Computed values

K2VBr4F2 [I4/mmm] | r2SCAN+U+rVV10 | Neel temperature: 2.0 K | mean field temperature: 4.7 K | Curie Weiss temperature: -4.9 K | magnon bandwidth: 2.5 meV | fastest magnon speed: 2.0 km/s
Eu$_3$Bi$_2$ [P-3m1] | PBEsol | density of states within about 0.2 eV of the Fermi level: 3.196 states/eV per atom | spin polarisation near the Fermi level: 99.74 % | shear modulus (Hill average): 14.73 GPa | Young's modulus (Hill average): 38.52 GPa | elastic constant C11: 56.28 GPa | elastic constant C12: 30.27 GPa
pyrite CoS$_2$, (2 1 0) surface plane, Co-terminated, with S beneath | r2SCAN | work function: 5.40 eV
Ti2NbZn6 [P6/mmm] | r2SCAN | shear modulus: 85.2 GPa | Young's modulus: 208 GPa | Poisson ratio: 0.22 | density: 7.12 g/cm³ | hydrostatic bulk modulus: 125 GPa | universal anisotropy index: 0.04
Sr$_2$MnSnO$_6$ [P4/mmm] | r2SCAN+U | electrons per atom (filled shells, Mn 3d): 4.8 | band centre from the valence band top (filled shells, Mn 3d): -4.16 eV | electrons per atom (filled shells, Sn 5s): 0.5 | band centre from the valence band top (filled shells, Sn 5s): -7.23 eV | electrons per atom (filled shells, Sn 5p): 0.9 | band centre from the valence band top (filled shells, Sn 5p): -4.38 eV
In$_2$O(PO$_4$) [P-1], conduction-band electrons | HSE06 + SOC | Seebeck coefficient at 300 K (doping 1e+18 per cm³): -483 μV/K | Seebeck coefficient at 300 K (doping 1e+19 per cm³): -288 μV/K | Seebeck coefficient at 300 K (doping 1e+20 per cm³): -118 μV/K | Seebeck coefficient at 300 K (doping 1e+21 per cm³): -28 μV/K
Ga$_3$Al$_3$P$_2$Bi$_4$ [P3m1] | PET-MAD-S 1.6 (machine-learned potential) | energy of formation: -0.08 eV/atom
YRhIr [Imma] | r2SCAN | elastic constant (C11): 312 GPa | elastic constant (C12): 119 GPa | elastic constant (C13): 157 GPa | elastic constant (C22): 295 GPa | elastic constant (C23): 143 GPa | elastic constant (C33): 268 GPa
Sr$_3$Co(CN)$_3$ [P6$_3$/m], C-site vacancy, at the allowed chemical potentials that minimize its formation energy | r2SCAN with HSE06 band edges | formation energy with Fermi level at valence band top (charge +2): 0.87 eV | formation energy with Fermi level at valence band top (charge +1): 0.50 eV | formation energy with Fermi level at valence band top (charge 0): 0.98 eV | formation energy with Fermi level at valence band top (charge -1): 1.82 eV | formation energy with Fermi level at valence band top (charge -2): 3.34 eV
YGe [Pnma] | r2SCAN | rms displacement along one axis at 0 K (Y): 0.038 Å | rms displacement along one axis at 0 K (Ge): 0.041 Å
BaPtAs$_2$ [Cm] | HSE06 | theoretical band gap with spin-orbit coupling: 0.00 eV
hexagonal TaB$_2$(0001)/sulvanite-type Cu$_3$VSe$_4$(110) | r2SCAN+rVV10 (remark: this method failed a lab check: work of separation) | work of separation: 2.54 J/m²
YNi$_4$Sn$_{12}$ [Im-3] | r2SCAN | colour CIELAB (L*): 86 | colour CIELAB (a*): 1 | colour CIELAB (b*): 1 | colour CIELAB (C*): 2
DyOF [R-3m], interstitial Dy | r2SCAN with HSE06 band edges (remark: 4f levels left out) | transition level above valence band (+3/+2): 4.18 eV | transition level below conduction band (+3/+2): 2.48 eV | transition level above valence band (+2/+1): 4.55 eV | transition level below conduction band (+2/+1): 2.11 eV | transition level above valence band (+1/0): 5.47 eV | transition level below conduction band (+1/0): 1.19 eV
hcp Au | r2SCAN | density: 18.58 g/cm³ | mean distance to the nearest neighbour: 2.896 Å | lattice constant a: 2.896 Å | lattice constant c: 4.847 Å | mean distance from Au to its 12 nearest neighbours: 2.920 Å; vs observed: a = 2.9, c = 4.88 Å (diffraction); Au (fc cubic, Fm-3m): density 19.3 g/cm³ (293 K)
Na$_6$SbO$_5$I [F-43m] | r2SCAN | electron density of states mass: 0.43 m_e | effective density of conduction states at 300 K: 7.1e+18 per cm³ | distance to the next conduction band: 3.26 eV | hole density of states mass: 46 m_e | effective density of valence states at 300 K: 7.8e+21 per cm³ | distance to the next valence band: 0.00 eV